| formula | symmetry | system | theory | remark | cell volume per atom [Å^3/atom] | observed |
|---|---|---|---|---|---|---|
| thallium silver antimonide Tl2AgSb | Amm2 | at 0.5 GPa | SevenNet-l3i5 (machine-learned potential) | - | 29.5 | - |
| calcium tungsten oxide Ca3WO6 | C2/m | uniaxial strain ε = -3% along [100] | DFT (r2SCAN) | - | 12.9 | unstrained Ca3WO6 (P21/c): volume 12.91 Å³/atom (diffraction) |
| titanium vanadium hydride Ti4VH10 | I4/m | - | DFT (r2SCAN) | - | 7.0 | - |
| silver lithium lanthanum phosphide AgLi2LaP2 | P-3m1 | - | SCAN | - | 18.2 | - |
| intermetallic MgMoRh2 | P4/mmm | - | DFT (r2SCAN) | - | 14.7 | - |
| ordered CrS1.5Se0.5 | P3m1 | - | rev-vdW-DF2 | - | 16.8 | - |
| ordered In0.5Al0.5P0.5Sb0.5 | Pmm2 | at 3 GPa | r2SCAN+D4 | - | 25.8 | - |
| Ga7Sn3 | C2/m | - | hybrid DFT (HSE06) | - | 21.5 | - |
| Cu2SiS3 | Imm2 | (010) plane strained biaxially by -1.5% | MS0 | - | 17.1 | - |
| AlSiS | R-3m | - | rev-vdW-DF2 | - | 21.5 | - |
| InAlRb2As2O | P1 | - | DFT-PBEsol | - | 25.4 | - |
| intermetallic YAgSn | P63mc | (0001) plane strained biaxially by +3.6% | SevenNet-0 (machine-learned potential) | - | 24.8 | - |
| Ta2Pt | I4/mmm | - | EAM (force field) | doubtful: it relaxed to a cell whose proportions differ from the given one's by over 8% | 16.8 | - |
| intermetallic Zr2TiAl | Fm-3m | - | DFT-PBEsol | - | 19.2 | - |
| niobium gallium antimonide Nb18Ga11Sb | C2 | - | DFT (r2SCAN) | - | 17.0 | - |
| Ta | Im-3m | without spin polarization | DFT (r2SCAN) | - | 18.1 | Ta (Im-3m): volume 18.06 Å³/atom (diffraction) |
| calcium hafnium oxide Ca3Hf2O7 | Cmcm | - | DFT (r2SCAN) | - | 13.4 | - |
| MnPtRh2O6 | R3 | - | r2SCAN+U | - | 10.9 | - |
| chromium carbide Cr3C2 | Cmcm | uniaxial strain ε = +2.4% along [010] | HSE12 | - | 8.6 | unstrained Cr3C2 (Pnma): volume 8.98 Å³/atom (diffraction) |
| stannite-type ZnCu2GeSe4 | - | - | PET-OMAD-S (machine-learned potential) | - | 21.4 | volume 21.73 Å³/atom (diffraction) |
| beryllium mercury sulfide BeHgS2 | P-4m2 | uniaxial strain ε = -2.25% along [001] | DFT-PBEsol | - | 19.0 | - |
| intermetallic Ta5Cr4 | I4/mmm | (110) plane strained biaxially by -2% | DFT-PBEsol | - | 14.6 | - |
| Mn4FeIr3 | I4/mmm | - | DFT (r2SCAN) | - | 13.5 | - |
| gamma′-Co3Ta | - | - | DFT (r2SCAN) | - | 11.7 | volume 12.36 Å³/atom (diffraction) |